Computed values

orthorhombic AlGa3Sb4 [Amm2] (-1.2% [001] uniaxial strain) was studied in DFT-LDA, where its volume per atom equals 27.8 Å^3/atom.
Within r2SCAN meta-GGA, hexagonal PtV2N [P63/mmc] is found to have a volume per atom of 11.6 Å^3/atom.
cubic WCaSr2O6 [Fm-3m] was studied in r2SCAN meta-GGA, where its volume per atom equals 14.1 Å^3/atom. As measured, WCaSr2O6 (P21/c) has a volume of 13.84 Å³/atom (293 K, diffraction).
Within r2SCAN meta-GGA, orthorhombic NpPaRbO6 [Imma] is found to have a volume per atom of 19.5 Å^3/atom.